Calculations on NbVB₃ in Cmcm with r2SCAN yield a bulk modulus of 293 GPa.

Calculations on Al3PAs2 in I-4m2 (-1.5% uniaxial strain along [100]) with PBE yield a static permittivity of 11.

Calculations on Nd₂FeAlO₆ in P2₁/c with HSE06 (remark: 4f moments left out) yield a largest atomic moment of 4.03 μB, a magnetisation of 0.00 T and a lead of parallel spins over the best other order of -8 meV per magnetic atom.

With PBEsol, we obtain for PaRe₂ in I4₁/amd a rise of pressure for each kelvin at fixed volume and 300 K by PBEsol of 3.27 MPa/K.

With PET-OMAD-S+D3(BJ) (machine-learned potential), we obtain for a 2D form of InGaSSe in R3m (2-layer slab) a cleavage energy of 0.5 J/m².

With HSE06, we obtain for ScInGaN₃ in P3m1 a calculated band gap of 2.7 eV.

Calculations on Tl₂O in P3̄m1 with DD-r²SCANH with spin-orbit coupling yield an excess of the least direct gap over the band gap by DD-r2SCANH of 0.31 eV.

Calculations on Cs4ClF3 in Pm-3m with PBEsol (remark: doubtful: the cell and its end members may not have kept one structure) yield an energy of mixing from CsF and CsCl in the Fm-3m structure of 84.71 meV/atom.

Calculations on ordered BeTe₀.₂₅Se₀.₇₅ in P4̄3m with PBEsol yield a density of 4.574 g/cm³, a mean distance to the nearest neighbour of 2.263 Å, a lattice constant a of 5.259 Å, a mean distance from Te to its 4 nearest neighbours of 2.370 Å and a mean distance from Se to its 4 nearest neighbours of 2.248 Å.

With r²SCAN+rVV10, we obtain for LaGdI₆ in R3 a largest atomic moment of 7.01 μB, a magnetisation of 0.23 T and a lead of parallel spins over the best other order of 0.0 meV per magnetic atom.

Calculations on CaIr₄Ga₄ in P4/mmm with r2SCAN yield a density of 12.45 g/cm³, an energy above competing phases of 30 meV/atom, a cohesive energy of 5.22 eV/atom and a states at Fermi level of 0.27 per eV per atom.

With MACE-MPA-0 (machine-learned potential), we obtain for Ti₃Co₃GeSi₂ in P6̄2m (+2% [11̄00] uniaxial strain) an energy relative to the unstrained cell of 2.497 meV/atom and a uniaxial stress, positive in tension of 2.959 GPa.

With PBEsol, we obtain for 2H-SiC (wurtzite input cell) an energy relative to the P63mc (form 1) structure of 3.15 meV/atom.

Calculations on CsZn₂AsH₂ in P3̄m1 with G0W0@r²SCAN (with r²SCAN's spin-orbit coupling added) yield a calculated least direct gap by G0W0 with spin-orbit coupling of 2.00 eV and a calculated excess of the least direct gap over the band gap by G0W0 with spin-orbit coupling of 0.23 eV.

With r²SCAN+D4, we obtain for CdSbS₂Br in C2/m a volume of 25 Å³ per atom. In the lab, it shows a volume of 24.56 Å³/atom (293 K, diffraction).

Calculations on MgBeBr4 in Cmcm with r2SCAN yield an electronic permittivity of 3.36, a lowest optical vibration of 57 cm⁻¹, a highest vibration at Γ, with the longitudinal shift of 617 cm⁻¹ and a total width of the hyperbolic ranges of 263 cm⁻¹.

Calculations on LiHf₂Rh₃ in P3̄m1 (wavelength: 633, thickness: 10) with PBEsol, from the optical spectrum yield a plasma energy of the free electrons of 4.20 eV.

Calculations on a 2D form of ordered W₀.₅Mo₀.₅S₂ in Pmma (2-layer slab) with PET-MAD-S 1.6+D3(BJ) (machine-learned potential) yield a cleavage energy of 0.5 J/m².

With r²SCAN+rVV10, we obtain for SrIn2Se4 in I422 a density of 5.20 g/cm³, an energy above competing phases of 43 meV/atom and a cohesive energy of 3.74 eV/atom.

Calculations on AgReO₄ in I4₁/a with HSE06@PBE yield a calculated band gap of 3.8 eV.

Calculations on γ-TiAl in P4/mmm (1 + 1 superlattice) with PBEsol yield a resistivity at 300 K of 20 μΩ cm. In experiments on TiAl (phase not stated), the resistivity is 48.5 μΩ cm (fused sample).

With PBEsol, at 300 K with vibrations, we obtain for ZnPdPt₂O₆ in Cmmm a volume at 300 K with vibrations by PBEsol of 11.15 Å³ per atom.

With r2SCAN, we obtain for BaSbO₂Br in Cmcm a net moment of 0.0 μB per atom.

Calculations on spinel HgAl₂Se₄ with HSE06 yield a calculated least direct gap of 1.42 eV, a density of 5.91 g/cm³ and an energy above competing phases of 41 meV/atom. Experiment gives it a density of 6.06 g/cm³ (spinel, metastable high-pressure phase, X-ray density).